Simulation summary

formula	symmetry	system	measured	method	remark	result
Ca<sub>2</sub>Si<sub>3</sub>O<sub>8</sub>	C2/m	-	-	r2SCAN	-	mean atomic volume 10.4 A^3/atom
CoNi<sub>2</sub>Cu (110)	P4/mmm	3.5 Å thin film	-	PBEsol+SOC	-	net spin moment 0.78 Bohr magnetons per atom
Mg<sub>2</sub>Ag<sub>3</sub>Zn	Cmmm	-	-	r2SCAN	-	average atomic basin volume of magnesium from Bader analysis 6.2 Å3; average atomic basin volume of silver from Bader analysis 25.2 Å3; average atomic basin volume of zinc from Bader analysis 14.6 Å3
Mg<sub>2</sub>Rh<sub>3</sub>Sb	P-3m1	-	-	r2SCAN	-	Re ε<sub>r</sub> at 633 nm wavelength 2.6; ε<sub>2</sub> at 633 nm 18
CaSiN<sub>2</sub> (calcium silicon nitride)	Pna2<sub>1</sub>	-	-	r2SCAN	-	stiffness coefficient c<sub>11</sub> 200 GPa; stiffness coefficient c<sub>12</sub> 165 GPa; stiffness coefficient c<sub>13</sub> 35.0 GPa; stiffness coefficient c<sub>22</sub> 281 GPa; stiffness coefficient c<sub>23</sub> 131 GPa; stiffness coefficient c<sub>33</sub> 269 GPa
Ba<sub>8</sub>PdBi<sub>5</sub>	I-4	-	-	r²SCAN+rVV10	-	mean atomic volume 41.1 A^3/atom
Ba<sub>2</sub>EuPuO<sub>6</sub>	P2<sub>1</sub>/c	-	-	r2SCAN	-	valence-band hole effective mass at an angle of 9° to the reciprocal axis a* 8.9 mₑ; m<sub>h</sub>* along b 11 mₑ; hole effective mass at 9° from the c axis 17 mₑ
Cd(OH)<sub>2</sub> (cadmium(II) hydroxide)	P-3m1	-	highest zone-centre phonon 3607 cm⁻¹ (powder, infrared absorption)	r²SCAN+D4	without LO-TO splitting	highest Γ-point phonon frequency 3773 cm⁻¹
CaAl2Ge2O8	P-3	-	-	r2SCAN	-	mean atomic volume 13.7 A^3/atom
tetragonal Cu<sub>2</sub>ZnSiTe<sub>4</sub>(110) deposited on orthorhombic silver selenate (011)	-	-	-	r²SCAN+rVV10 with HSE06 band edges	-	E<sub>v</sub>(Cu<sub>2</sub>ZnSiTe<sub>4</sub>) - E<sub>v</sub>(Ag<sub>2</sub>SeO<sub>4</sub>) 1.45 eV; E<sub>c</sub>(Cu<sub>2</sub>ZnSiTe<sub>4</sub>) - E<sub>c</sub>(Ag<sub>2</sub>SeO<sub>4</sub>) 0.30 eV
BaPdAlSi2	I-4m2	(100) surface, 4.3 Å film	-	PBEsol	-	vacuum work function 3.36 eV
orthorhombic BaCl2	Pnma	-	-	r2SCAN	-	dominant Raman peak position (shifts > 50 cm⁻¹) 185 cm⁻¹; Raman scattering efficiency of the strongest peak above 50 cm⁻¹ 21.0 10⁻⁹ per cm and steradian; total Raman scattering efficiency above 50 cm⁻¹ (excluding LO modes) 151.8 10⁻⁹ per cm and steradian; area of the dominant Raman line normalised to that of the whole spectrum 14 %; ω<sub>max</sub>(Γ) without LO-TO splitting 204 cm⁻¹
MgIrGa<sub>2</sub>	Cmcm	-	-	r2SCAN	-	Fermi-level density of states g(E<sub>F</sub>) in the presence of SOC 0.29 per eV per atom
Y<sub>6</sub>PdBi<sub>2</sub>	P-62m	-	-	r²SCAN+rVV10	-	mean atomic volume 28.3 A^3/atom
AlTi<sub>2</sub>Te<sub>4</sub>	C2/m	-	-	HSE06	-	calculated electronic band gap 0.25 eV
cubic gallium arsenide (110) with a cubic tantalum carbide (100) overlayer	-	-	-	r²SCAN+rVV10	this method failed a lab check: work of separation	work of separation per unit area 0.92 J m⁻²
Sb<sub>4</sub>As<sub>2</sub>Te<sub>3</sub>	P-3m1	-	-	r²SCAN+D4	-	formation enthalpy -0.04 eV/atom
Ti<sub>2</sub>MoSb	P4/mmm	-	-	r2SCAN	-	net spin moment 0.07 Bohr magnetons per atom
Nb3MnC	P4/nmm	-	-	r2SCAN	-	formation enthalpy -0.22 eV/atom
NaPmPt4	F-43m	-	-	r2SCAN	4f levels left out	calculated electronic band gap 0.00 eV
BaAl4S7	Pmn21	N on S's site, site 4b at 0.25 0.17 0.03, in the growth that favours it most	-	r²SCAN with HSE06 band edges	further charges may be stable	ΔH<sub>f</sub> (E<sub>F</sub> = E<sub>VBM</sub> + E<sub>g</sub>/2) 0.84 eV
InGa2Te4	P-42m	-	-	r²SCAN+rVV10	-	σ<sub>abs</sub>/V for a small spherical nanoparticle in water at λ = 400–700 nm 6.7 μm²/μm³; σ<sub>abs</sub>/V for a small spherical nanoparticle in water at λ = 700–1350 nm 9.6 μm²/μm³
FeRh<sub>6</sub>Al	C2/m	-	-	r2SCAN	-	plasma energy ħω_p 2.46 eV; √⟨v_F²⟩ 2.02 ×10⁵ m/s; product of resistivity and mean free path 18.6 ×10⁻¹⁶ Ω m²; lowest free-carrier plasma energy 2.24 eV; largest intraband plasma frequency 2.61 eV; ρ<sub>0λ</sub> along the best axis 16.5 ×10⁻¹⁶ Ω m²
In<sub>2</sub>TiO<sub>5</sub> (indium titanate)	Pnma	H in an interstitial position	-	DD-RSH-CAM	-	trap level E<sub>t</sub> − E<sub>v</sub> (+1/0) 4.51 eV; trap depth E<sub>c</sub> − E<sub>t</sub> (+1/0) 0.00 eV